- NaAlSi [P4/nmm]: DFT-r2SCAN average volume per atom 21 A^3/atom [observed: volume 21.03 Å³/atom (diffraction)]
- Ti2BSb [No. 194]: DFT-r2SCAN average volume per atom 16 A^3/atom
- BiLuO3 [No. 156]: DFT-PBE average volume per atom 14 A^3/atom
- layered perovskite Sr2Nb2O7 [No. 36]: DFT-r2SCAN average volume per atom 14 A^3/atom [observed: volume 13.58 Å³/atom (diffraction)]
- Ga2AlAs3 [I-4m2]: DFT-PBEsol average volume per atom 23 A^3/atom
- Hf2InS [No. 187]: DFT-r2SCAN average volume per atom 20 A^3/atom
- B2NP [No. 122]: GFN1-xTB (tight binding) average volume per atom 9 A^3/atom
- Tl2GdInTe4 [No. 121]: r2SCAN+rVV10 average volume per atom 33 A^3/atom
- ordered TiTa0.5Nb0.5 [No. 216]: DFT-PBE average volume per atom 18 A^3/atom
- Hf4V2O11 [No. 12]: DFT-PBE average volume per atom 13 A^3/atom
- AlB2P2As [P3m1]: DFT-PBEsol average volume per atom 15 A^3/atom
- Rb2K5MgSn [No. 187]: DFT-r2SCAN average volume per atom 69 A^3/atom
- Ti2NbCN2 [No. 139]: DFT (LDA) average volume per atom 10 A^3/atom
- Al2Si4O11 [No. 12]: DFT-PBE average volume per atom 15 A^3/atom [observed: Al2Si4O11 (P-1): volume 13.06 Å³/atom (diffraction)]
- Sc3NiC4 [No. 71]: DFT-PBE average volume per atom 11 A^3/atom
- CsTlTa2Se6 [P1]: r2SCAN+rVV10 average volume per atom 29 A^3/atom